Simulation summary

| Crystal | Symmetry | System | Theory | Remark | Result | measured |
|---|---|---|---|---|---|---|
| (101)-oriented CuZnGaS3 surface | C222_1 | - | r2SCAN | - | surface energy γ 0.55 J/m^2 | - |
| C8H14O6Te2 | P-1 | - | rVV10 | - | lowest ω_opt(Γ) (< 0 if imaginary) 49.53 cm⁻¹ | - |
| AgBO2 (silver metaborate) | I-42d | - | PBEsol | - | lowest ω_opt(Γ) (< 0 if imaginary) 106.3 cm⁻¹; lattice thermal conductivity at room temperature, averaged over x, y and z 7.666 W/mK; lattice thermal conductivity perpendicular to the c axis at room temperature 7.632 W/mK; c-axis component of the lattice thermal conductivity tensor at room temperature 7.733 W/mK; average κL at room temperature (isotopically pure) 7.749 W/mK; ε∞ (isotropic average) 4.832 | - |
| Cu2AlBS4 | I-4 | Mg substituting for Cu (MgCu), 2c lattice site at (0, 0.5, 0.25) in reduced coordinates | r2SCAN with HSE06 band edges | further charges may be stable | transition level ε(+1/-1) measured from the VBM 2.74 eV; transition level ε(+1/-1) measured down from the CBM 0.26 eV | - |
| BaRhIn4 | Cmcm | - | r2SCAN | - | interband imaginary permittivity ε″ at 0.5 eV 108; interband imaginary permittivity ε″ at 0.75 eV 61; interband imaginary permittivity ε″ at 1 eV 41; interband imaginary permittivity ε″ at 1.25 eV 30; interband imaginary permittivity ε″ at 1.5 eV 25; interband imaginary permittivity ε″ at 2 eV 15 | - |
| amorphous GaSe (atomic ratio Ga:Se = 9:91) | - | - | r2SCAN with HSE06's shift | - | refractive index n at λ = 1550 nm 2.642 | - |
| dittmarite-type NH4NiPO4·H2O | - | - | r2SCAN+U+rVV10 | - | net magnetic moment μ 0.00 Bohr magnetons per atom | - |
| NiAu2(CN)8·8H2O | P-1 | - | r2SCAN+rVV10 | - | compression modulus 21 GPa | - |
| InGaS3 | P61 | - | DD-r2SCANH with spin-orbit coupling | - | computed band gap 3.71 eV | band gap = 2.73 eV (imaging spectroscopic ellipsometry) |
| (100)-oriented AgAlGeSe4 surface | I-4 | - | r2SCAN | - | surface energy γ 0.59 J/m^2 | - |
| TaB2F8 | C2/m | - | HSE06 | doubtful: a missing or small moment may come from starting with too little spin, or none | computed band gap 0.00 eV | - |
| GdScO2 | R-3m | - | PBEsol | - | lowest ω_opt(Γ) (< 0 if imaginary) 129.8 cm⁻¹ | - |